Computed values

crystal  symmetry  method  remark  result  observed
Cu3Pt  Pmm2  revTPSS  doubtful: it includes the strain energy of another functional's geometry  formation energy -0.1 eV per atom  Cu3Pt (Pm-3m): formation enthalpy = -0.1119 eV/atom (powder, direct synthesis calorimetry)
La2Au4ZnSn  P-3m1, No. 164  r²SCAN  -  unscreened plasma energy of free electrons 4.27 eV; least unscreened plasma energy over polarisations 3.58 eV; lowest plasmon 11.69 eV; plasmonic quality −ε1/ε2 at 633 nm 0.19; sunlight absorbed by an opaque piece 40 %; daylight through a 10 nm film 35 %  -